Calculated properties

With WC, we obtain for a two-dimensional crystal of InI<sub>3</sub> a valence band maximum below the vacuum level of 6.4 eV.

With DFT (r2SCAN), we obtain for hexagonal ScIr<sub>3</sub>B<sub>3</sub> (space group P6<sub>3</sub>/m) a bulk modulus B of 184 GPa.

With DFT (r2SCAN), we obtain for ε-TaN (space group P-62m) an average linear CTE at 100 K of 1.6 ppm/K, an average linear CTE at 200 K of 3.1 ppm/K, an average linear CTE at 300 K of 4.1 ppm/K, an average linear CTE at 400 K of 4.7 ppm/K, an average linear CTE at 500 K of 5.0 ppm/K and an average linear CTE at 700 K of 5.4 ppm/K. As measured, TaN (P-62m) has a linear thermal expansion coefficient of 3.2 10⁻⁶/K (ε, hexagonal).

With r²SCAN+rVV10, we obtain for hexagonal Pt<sub>2</sub>AsSe (space group P-6m2) an E<sub>form</sub> of -0.2 eV/atom.

Calculations on tetragonal Zr<sub>3</sub>SiO<sub>8</sub> (space group I-42m) with r²SCANh, of the electrons alone, at long wavelengths yield an optical birefringence of 0.063 and a refraction index of 2.099.

With DFT (r2SCAN), we obtain for tetragonal AuSi<sub>2</sub>As<sub>4</sub> (space group I-42m) a calculated E<sub>g</sub> (with SOC) of 0.00 eV.

With DFT (r2SCAN), we obtain for orthorhombic Ca<sub>7</sub>Ge<sub>6</sub> (space group Pnma) a partial DOS of Ca 3d states at E<sub>F</sub> per eV and Ca atom of 0.29, a partial DOS of Ge 4s states at E<sub>F</sub> per eV and Ge atom of 0.007 and a partial DOS of Ge 4p states at E<sub>F</sub> per eV and Ge atom of 0.52.

With hybrid DFT (HSE06), we obtain for trigonal InAl<sub>5</sub>P<sub>3</sub>As<sub>3</sub> (space group P3m1) (remark: doubtful: it includes the strain energy of another functional's geometry) an E<sub>form</sub> of -0.3 eV/atom.

Calculations on SrHfSi3O9 (space group P-6c2, no. 188) with r²SCAN shifted to the HSE06 gap yield a direct-transition absorption onset at α = 1 × 10⁴ cm⁻¹ of 7.19 eV, a calculated blueshift of the absorption onset from the bandgap of 0.64 eV, a direct-transition absorption onset at α = 10 × 10⁴ cm⁻¹ of 7.81 eV, an absorption coefficient at 589 nm from direct transitions of 0.00 per μm and an ideal solar cell efficiency for a 0.5 μm thick absorber with direct absorption only of 0.0 %.

Calculations on trigonal KTlSnF<sub>6</sub> (space group P-31c) with r²SCAN+SOC yield a r2SCAN band gap with spin-orbit coupling of 4.69 eV.

Calculations on the point defect V<sub>Se</sub> in orthorhombic ordered Hg<sub>0.5</sub>Zn<sub>0.5</sub>Se (space group Pna2<sub>1</sub>) (site 4a at 0.1 0.14 0.61) with DD-RSH-CAM (remark: further charges may be stable) yield a (0/2+) CTL above the VBM of 0.94 eV and a (0/2+) CTL below the CBM of 0.52 eV.

Calculations on O on Cl's site in Hg2P3Cl (space group C2/c) (in the growth that favours it most) with r²SCAN with HSE06 band edges yield an E<sub>form</sub> (E<sub>F</sub> at midgap) of 0.98 eV.

Calculations on orthorhombic C<sub>4</sub>H<sub>6</sub>MnO<sub>5</sub> (space group Pna2<sub>1</sub>) with r²SCAN+U+rVV10 yield an atomic volume of 10 Å3/atom. Measurements on C4H6MnO5 (Pna21) find a volume of 9.87 Å³/atom (293 K, diffraction).

Calculations on Mg2NiCu5 (space group P4/mmm) with DFT (r2SCAN) yield a shear modulus of 44.3 GPa, a Young's modulus of elasticity of 118 GPa, a Poisson ratio of 0.33, a crystal density of 6.95 g/cm³, a bulk modulus of 118 GPa and an A<sub>U</sub> of 2.6.

With DFT (r2SCAN), we obtain for SrPt2O4 (space group P-1) an ω<sub>p</sub> of 2.50 eV, an rms electron group velocity at E<sub>F</sub> of 4.38 ×10⁵ m/s, a ρλ of 53.5 ×10⁻¹⁶ Ω m², a minimum plasma energy ħω_p of 0.41 eV, a maximum plasma energy ħω_p of 4.29 eV and a best-axis ρλ of 20.5 ×10⁻¹⁶ Ω m².

Calculations on the point defect V<sub>O</sub> in monoclinic AgPtO<sub>2</sub> (space group P2/m) (site 2m at 0.27 0 0.37) with hybrid DFT (HSE06) yield an acceptor ionization energy (−/0) of 0.83 eV, a (−/0) CTL below the CBM of 0.83 eV, a (2−/−) CTL above the VBM of 1.55 eV and a (2−/−) CTL below the CBM of 0.11 eV.

Calculations on monoclinic K<sub>2</sub>LiUTe<sub>4</sub> (space group P2/m) with r²SCAN+rVV10 yield an electron effective mass along the b axis of 1.3 m_0 and an effective mass of electrons at an angle of 4° to the crystallographic a axis of 7.3 m_0.

Calculations on cubic Rh<sub>3</sub>Sn (space group Pm-3m) with DFT (r2SCAN) yield a density of states at the Fermi level with spin-orbit coupling of 0.90 per eV per atom.

Calculations on trigonal SrBiAsO<sub>6</sub> (space group P312) (+1.2% biaxial strain in the (0001) plane) with DFT (r2SCAN) yield an E<sub>strained</sub> − E<sub>unstrained</sub> of 3.604 meV/atom and an average in-plane stress (tensile positive) of 3.345 GPa.

Calculations on C3H9AlCl3P (space group P2_1/m) with r²SCAN+rVV10 yield an atomic volume of 13 Å3/atom.

With DFT (r2SCAN), we obtain for crystalline Tc<sub>3</sub>Re on top of a-HfSiO<sub>4</sub>, with 7 O/nm² at the interface (remark: a learned potential made the glass) a Φ<sub>m</sub> of the separated electrode of 5.716 eV and a rigid work of separation of 1.068 J/m^2.

Calculations on As vacancy in ZnAs (space group Pbca) with r²SCAN with HSE06 band edges yield an unpaired electron count at charge +1 of 0.00, an unpaired electron count at charge -1 of 0.00, an unpaired electron count at charge -2 of 1 and an unpaired electron count at charge -3 of 0.00.

Calculations on tetragonal Li<sub>2</sub>SeO<sub>4</sub> (space group P4<sub>1</sub>22) with MACE-MPA-0+D3(BJ) (machine-learned potential) yield an E<sub>form</sub> of -1.5 eV/atom. When Li2SeO4 (R-3) is measured, the formation enthalpy is -1127.7 kJ/mol (single crystal, 298.15 K, solution calorimetry).

Calculations on n-type carriers in chalcopyrite AgAlS<sub>2</sub> (space group I-42d) with HSE06+SOC yield a maximum S²σ/τ at 300 K of 2.0 ×10¹⁰ W/(m K² s), a maximum S²σ/τ at 600 K of 5.5 ×10¹⁰ W/(m K² s) and a maximum S²σ/τ at 900 K of 9.9 ×10¹⁰ W/(m K² s).

With r²SCAN+U, we obtain for monoclinic MnV<sub>2</sub>O<sub>6</sub> (space group C2/c) (at 600 K) a cubic-to-harmonic force ratio in percent at classical thermal displacements of 23, a % of heat-carrying phonon scattering from 4ph processes of 42 and a tunnelling contribution as a percentage of thermal conductivity of 42.

With DFT (r2SCAN), we obtain for orthorhombic Ca<sub>2</sub>Si (space group Pnma) (at 300 K) a 50% thermal conductivity accumulation frequency of 64 1/cm and a 90% thermal conductivity accumulation frequency of 188 1/cm.

Calculations on Y3AlN (space group Pm-3m) with DFT (r2SCAN) yield a SC transition temperature (mu star = 0.10) of 0.00 K and a SC transition temperature (mu star = 0.16) of 0.00 K.

Calculations on the point defect H<sub>i</sub> in monoclinic Ca<sub>9</sub>CdO<sub>10</sub> (space group C2/m) with hybrid DFT (HSE06) yield a (−/+) CTL above the VBM of 3.76 eV and a (−/+) CTL below the CBM of 1.33 eV.

Calculations on monoclinic La<sub>2</sub>PtAu<sub>2</sub> (space group C2/m) with DFT (r2SCAN) yield an ω<sub>p</sub> of 3.08 eV, an rms electron group velocity at E<sub>F</sub> of 4.14 ×10⁵ m/s, a ρλ of 23.2 ×10⁻¹⁶ Ω m², a minimum plasma energy ħω_p of 2.56 eV, a maximum plasma energy ħω_p of 3.63 eV and a best-axis ρλ of 16.7 ×10⁻¹⁶ Ω m².

With r²SCAN+D4, we obtain for KBrF6 (space group R-3) (on the lattice of KClF6) a lowest optical-branch frequency at the BZ center (negative for an imaginary mode) of 92.28 1/cm, an average electronic part of the relative permittivity of 2.531, a long-wavelength index of refraction (isotropic average) of 1.591 and a linear birefringence (e-ray index minus o-ray index) of 0.036.

Calculations on orthorhombic Y<sub>4</sub>Ru<sub>3</sub>Pt (space group Pmmm) with DFT (r2SCAN) yield a ρλ along the worst axis of 13.7 ×10⁻¹⁶ Ω m².

With r²SCAN with HSE06 band edges, we obtain for the point defect Br<sub>S</sub> in pyrite-type CdS<sub>2</sub> a zero-phonon transition energy for electron capture by the q = 0 defect of 1.50 eV, a Franck–Condon relaxation energy on electron trapping by the 0 charge state of 0.64 eV, a mean energy of the phonons coupled to electron capture by a center of charge 0 of 25 meV, a HR factor S, lower limit (e⁻ capture, charge state 0) of 25.6, a classical ΔE<sub>b</sub> for nonradiative electron capture at charge 0 of 0.29 eV and an emission peak energy for radiative electron capture in charge state 0 of 0.86 eV.